Simulation summary

Formula; Symmetry; System; lab value; Functional; Result
C28H20CuN6O8S2; P-1; -; -; r2SCAN+rVV10; net magnetic moment μ 0.02 μB per atom
Pd3Y2Zn; P4/mmm; -1% biaxial strain in the (001) plane; -; r2SCAN; calculated Eg 0.00 eV
TaBe3BO7; R3m; -; -; r2SCAN; "D_calc 5.05 g/cm3; cohesive energy (E_coh) 6.67 eV per atom"
Po3Se; Im-3m; -; -; r2SCAN; "density of states N(E) averaged over approximately EF ± 0.4 eV 0.620 states/eV per atom; νH 0.426; aggregate compressional wave velocity VP 2.721 km s⁻¹; transverse wave speed cT in a polycrystalline solid 0.975 km s⁻¹; Debye temperature from elastic constants 102.3 K"
AmAgFr2I6; Fm-3m; -; -; r2SCAN+rVV10; calculated Eg 0.00 eV
PaK3Cl7; Cm; -; -; r2SCAN+rVV10 shifted to the HSE06 gap; "direct absorption edge (α = 1 μm⁻¹) 4.94 eV; calculated energy difference ΔE (absorption onset minus band gap) 1.67 eV; direct absorption edge (α = 10 μm⁻¹) 4.99 eV; 589 nm absorption coefficient due to k-conserving transitions 0.00 per μm; limiting efficiency of a 0.5-micrometre-thick solar cell based on the direct absorption spectrum 0.3 %"
Cu4MgNd; F-43m; -; -; r2SCAN; "ε1 at 633 nm -9.7; imaginary dielectric function ε2(633 nm) 17"
InScTe3; Cmc21; -; -; optB86b-vdW; "D_calc 5.52 g/cm3; formation energy ΔEcp relative to the most competing phases 23 meV/atom"
InAg3; Pmm2; -; InAg3 (Pm-3m): volume 17.79 Å³/atom (diffraction); r2SCAN; volume per atom 18.5 Å³/atom
GdO2H2Cl; P21/m; -; -; an estimate of Ce³⁺'s light (PBEsol ΔSCF and a learned potential's force constants, scaled to measurement); predicted energy of the 5d–4f luminescence of Ce³⁺ 3.21 eV
Pd3CoLa6; P21/c; -; -; r2SCAN; DOS at EF 0.91 per eV per atom
Lu3NiGa2In3; P-62m; -; -; PET-OMat-S (machine-learned potential); "GH 49.78 GPa; Young's modulus E in the Hill approximation 123.0 GPa; single-crystal elastic constant C11 140.5 GPa; single-crystal elastic constant C12 42.21 GPa; single-crystal elastic constant C13 56.53 GPa; single-crystal elastic constant C33 107.6 GPa"
ordered In2Se2.5S0.5; C2/m; -; -; HSE06; calculated Eg 0.30 eV
Tl2Rb2Te2S; C2/m; -; -; r2SCAN+rVV10; "Vzz at the Te nucleus -18.6 ×10²¹ V/m²; η of the EFG at Te 0.10; Vzz at the S nucleus 21.6 ×10²¹ V/m²; η of the EFG at S 0.02; abs(CQ) for S 36.3 MHz; max. NQR freq. (S) 18.1 MHz"
Sn2Cu4Sr (101) surface; I4/mcm; 11.2 Å film; -; HSE06; calculated Eg 0.00 eV
InScCs2Te4; Fddd; -; -; r2SCAN+rVV10; "Vzz at the Cs nucleus 4.33 ×10²¹ V/m²; η of the EFG at Cs 0.08; abs(CQ) for Cs 0.359 MHz; max. NQR freq. (Cs) 0.077 MHz; Vzz at the Sc nucleus -0.83 ×10²¹ V/m²; η of the EFG at Sc 0.06"